Simulation summary

Formula, Symmetry, System, Method, Remark, Result, observed
sulvanite NbCu3Te4, P-43m, elements: metals, DFT-r2SCAN, another defect is cheaper, energy of the cheapest swap of two unlike atoms 2.89 eV, -
intermetallic ZrCo2Zn, Fm-3m, -, DFT-r2SCAN, -, formation energy -0.2 eV/atom, -
Cs2Li2GeO4, P-1, at 300 K, DFT-r2SCAN, -, frequency below which heat is carried (50%) 34 cm-1; frequency below which heat is carried (90%) 190 cm-1, -
Dy4MgAl3B16, Pmm2, -, DFT-r2SCAN, -, density 6.24 g/cm³; energy above competing phases 27 meV/atom; states at Fermi level 0.11 per eV per atom, -
rutile GeO2, -, -, vdW-DF2, -, isotropic shear modulus 106 GPa; isotropic Young's modulus 264 GPa; isotropic Poisson's ratio 0.243; elastic constant C11 217 GPa; elastic constant C12 122 GPa; elastic constant C13 124 GPa, "shear modulus 150.8 GPa (rutile structure, 298 K, isotropic average), Young's modulus 378 GPa (tetragonal), Poisson's ratio 0.26 (tetragonal, isotropic average), C11 337.2 GPa (single crystal, ultrasonics), C12 188.2 GPa (rutile structure, 298 K), C13 187.4 GPa (rutile structure, 298 K)"
β-NaFeO2-type SnMgN2, -, -, DFT-HSE06, -, formation energy -0.4 eV/atom, -
GaAl3Sb4, P-43m, -, GW (G0W0@r2SCAN), -, calculated least direct gap 1.52 eV; quasiparticle weight at valence top 0.78; quasiparticle weight at conduction bottom 0.78; calculated band gap with spin-orbit coupling 1.08 eV; calculated least direct gap with spin-orbit coupling 1.31 eV, -
strontium silver lead chloride Sr2AgPbCl8, P-1, -, r2SCAN+rVV10, -, nearest neighbours (Ag–Cl) 2.45 Å; nearest neighbours (Pb–Cl) 2.87 Å; nearest neighbours (Sr–Cl) 2.88 Å, -
SrIn2O4, Pnma, -, r2SCAN+rVV10, -, static dielectric constant 13, "static permittivity 12.3 (polycrystal, 96.5% dense, microwave dielectric measurement)"
P2Te3O11, P21/c, -, DFT-r2SCAN, -, distance to the next valence band 0.00 eV, -
bismuth rhenium oxide BiRe2O6, C2/c, -, r2SCAN + spin-orbit coupling, "The undoped crystal's own electrons and holes change the coefficient by 10 μV/K or more up to 10²¹ per cm³ at 300 K, up to 10²¹ at 600 K and up to 10²¹ at 900 K, and the second set's often at heavier doping and lower temperature too. Those values, of which some even have their sign reversed, hang on the overlap, and on giving electrons and holes the same relaxation time. r2SCAN can close a real gap. HSE06 gives these bands no gap", "undoped Seebeck coefficient (best conducting, 300 K) -7 μV/K; undoped Seebeck coefficient (best conducting, 600 K) -5 μV/K; undoped Seebeck coefficient (best conducting, 900 K) -22 μV/K; undoped Seebeck coefficient (second, 300 K) -17 μV/K; undoped Seebeck coefficient (second, 600 K) -24 μV/K; undoped Seebeck coefficient (second, 900 K) -1 μV/K", -
strontium zinc arsenide Sr2Zn2As3, C2/m, -, DFT-r2SCAN, -, mean phonon frequency (Sr) 114 cm-1; mean phonon frequency (Zn) 127 cm-1; mean phonon frequency (As) 148 cm-1, -
Ba4B2ON4, Cmce, "substitutional potassium on the barium site, 8f site at (0, 0.19, 0.31)", r2SCAN with HSE06 band edges, further charges may be stable, zero phonon line (electron capture at charge 0) 3.44 eV; relaxation energy (electron capture at charge 0) 0.57 eV; mean phonon energy (electron capture at charge 0) 44 meV; lower bound on the Huang Rhys factor (electron capture at charge 0) 13.2; classical barrier to nonradiative capture (electron capture at charge 0) 3.57 eV; emission peak if radiative (electron capture at charge 0) 2.87 eV, -
intermetallic Sr2NiRh, Amm2, -, DFT-r2SCAN, -, magnetic moment 0.0 μB/atom, -
GaZnCd2SbTe3, Pmn21, start: r²SCAN, GW (G0W0@r2SCAN), -, calculated band gap 1.4 eV, -
barium zinc uranium oxide Ba3ZnU2O9, P-3m1, -, r2SCAN+U, -, electron effective mass 5.00 m_e, -